DFT results

formula  space group  case  theory  remark  result  experimental value
hexagonal rhodium  P6₃/mmc  +1% biaxial strain in the (0001) plane  DFT (PBEsol)  -  volume 14 Å³/atom  unstrained Rh (Fm-3m): volume = 13.75 Å³/atom (diffraction)
trigonal BaHgNiF₆  P3̄1c  -  r²SCAN+U  -  magnetisation 0.15 T  -
VOF  P21  -  r²SCAN+U  without LO-TO splitting  highest zone-center phonon 712 cm-1  -
rhombohedral Al₇As₄Sb₃  R3m  on the lattice of Al7P4Sb3  r2SCAN meta-GGA  -  lowest optical phonon at the zone centre (negative if imaginary) 33.83 cm⁻¹  -